Q: What does DFT (r2SCAN) give for AgO [Pm-3n]?
A: The atomic volume is 13.0 Å^3/atom.
In experiments on AgO (C2/c), the volume is 13.31 Å³/atom (diffraction).

Task: estimate the isotropic Eliashberg theory in r2SCAN result for trigonal Nb2CuCS2 [P3m1, No. 156].
Answer: r2SCAN superconducting transition temperature from isotropic Eliashberg theory including any spin-orbit correction 3.6 K

Task: estimate the r2SCAN+U shifted to the HSE06 gap result for SrLaFeO4 [I4mm].
Answer: refractive index for 589 nm light polarised normal to the c axis 2.17 and refractive index along the c axis at 589 nm 2.16

Q: What does DFT (r2SCAN) give for cubic AgPt4La [F-43m, No. 216] (remark: metallic, and in good metals electrons carry most of the heat)?
A: The κe (Wiedemann–Franz, 300 K) is 19 W m-1 K-1, the bulk-to-shear modulus ratio is 2.57, the longitudinal wave speed cL is 4.10 km/s, the speed of sound (transverse waves) is 2.08 km/s, the Debye-averaged speed of sound is 2.33 km/s, the T_Debye is 262 K and the minimum lattice thermal conductivity κ_min is 0.66 W m-1 K-1.

Q: What does PET-MAD-S 1.6 (machine-learned potential) give for trigonal ordered Cd0.5Hg0.5S0.25Se0.75 [P3m1, No. 156]?
A: The atomic volume is 28.4 Å^3/atom.

Task: estimate the DFT (r2SCAN) result for orthorhombic La5CO4 [Immm, No. 71].
Answer: ratio of absorption cross-section to particle volume for a small sphere suspended in water at wavelengths of 400 to 700 nm 36 μm²/μm³ and ratio of absorption cross-section to particle volume for a small sphere suspended in water at wavelengths of 700 to 1350 nm 17 μm²/μm³

Task: estimate the r2SCAN+rVV10 result for hexagonal PuCeH2Cl4 [P-6m2, No. 187].
Answer: calculated VBM–CBM gap 0.35 eV

Q: What does rVV10 give for SiSSe [C2/m] (-1.5% biaxial strain in the (001) plane)?
A: The calculated minimum vertical band gap is 2.116 eV.

Q: What does PET-MAD-S 1.6 (machine-learned potential) give for InAl4NAs4 [R3m] (on the lattice of InGa4NAs4) (remark: without LO-TO splitting)?
A: The highest Γ-point phonon frequency is 699 1/cm.

Task: estimate the phonons alone in r2SCAN, at 300 K result for orthorhombic CuIrHf [Pnma, No. 62].
Answer: electron λ_mfp (300 K, r2SCAN) 4.8 nm

Q: What does DFT (r2SCAN) give for L12 Pt3In [Pm-3m]?
A: The 1D u_rms(Pt) at 0 K is 0.031 angstrom and the 1D u_rms(In) at 0 K is 0.035 angstrom.

Q: What does DFT (r2SCAN) give for cubic AlV2Nb [Fm-3m, No. 225]?
A: The niobium phonon band centre is 190 1/cm, the vanadium phonon band centre is 222 1/cm and the aluminum phonon band centre is 295 1/cm.

Task: estimate the r2SCAN+rVV10 result for rhombohedral AuBa2P [R3m, No. 160].
Answer: n-type DOS effective mass 0.94 m₀, conduction-band effective DOS at 300 K 2.3e+19 per cm³, spacing of the two lowest CBs 1.13 eV, mh* 5.5 m₀, mh* (DOS) 19 m₀ and effective valence band density of states (300 K) 2e+21 per cm³

Task: estimate the DFT (r2SCAN) result for orthorhombic AlCo2Ca2C [Immm, No. 71].
Answer: carbon electric field gradient (Vzz) -3.79 ×10²¹ V/m² and C quadrupolar asymmetry parameter ηQ 0.02

Task: estimate the r2SCAN+rVV10 result for NaInSe2(10-11)/trigonal Pr2O3(01-11).
Answer: work of separation 0.814 J/m2, closest atomic contact across the interface 2.47 angstrom and interfacial dipole 0.0136 eV

Q: What does hybrid DFT (HSE06) give for Li_i in monoclinic Bi2P4O13 [C2/c, No. 15]?
A: The charge-state transition level (+/0) referenced to the VBM is 4.74 eV and the charge-state transition level (+/0) under the CBM is 1.59 eV.

Task: estimate the r2SCAN with spin–orbit coupling result for n-type conduction in monoclinic Ga2MgTeO6 [C2/c, No. 15].
Answer: Seebeck coefficient at 900 K and a carrier concentration of 1e+18 cm⁻³ -670 μV K⁻¹, Seebeck coefficient at 900 K and a carrier concentration of 1e+19 cm⁻³ -472 μV K⁻¹, Seebeck coefficient at 900 K and a carrier concentration of 1e+20 cm⁻³ -276 μV K⁻¹ and Seebeck coefficient at 900 K and a carrier concentration of 1e+21 cm⁻³ -97 μV K⁻¹

Task: estimate the PBEsol with spin–orbit coupling result for Sr2Ir [Fm-3m].
Answer: bulk resistivity at room temperature 38.0 uOhm cm

Task: estimate the r2SCAN+rVV10 result for trigonal InMgYCl6 [P-31c, No. 163].
Answer: electron effective mass in the ab plane 2.9 m₀ and conduction-band effective mass along c 2.5 m₀

Task: estimate the HSE06+D3 result for monoclinic ordered In0.5Al0.25Ga0.25S0.5Se0.5 [Pm, No. 6].
Answer: frequency of the highest optical mode at Γ in the computed cell 396.1 1/cm and mixing enthalpy with respect to Pm InGaSSe and Pm InAlSSe 4.260 meV per atom

Q: What does DFT (r2SCAN) give for BaRh5Sb2 [Immm]?
A: The ρλ along the worst axis is 19.8 ×10⁻¹⁶ Ω m².

Q: What does DFT (r2SCAN) give for hexagonal SnGaBa [P-6m2, No. 187]?
A: The crystallographic density Dx is 5.67 g cm⁻³.

Task: estimate the DFT (r2SCAN) result for trigonal Al2EuGe2 (0001) [P-3m1, No. 164] (outermost layer a half-occupied layer of Eu, subsurface Ge).
Answer: out-of-plane displacement of outer europium atoms (positive away from the slab centre) -0.26 angstrom

Q: What does DFT (r2SCAN) give for triclinic MnSr4N4 [P-1, No. 2]?
A: The hull distance is 78 meV per atom, the E_coh per atom is 4.06 eV per atom and the crystallographic density Dx is 4.45 g cm⁻³.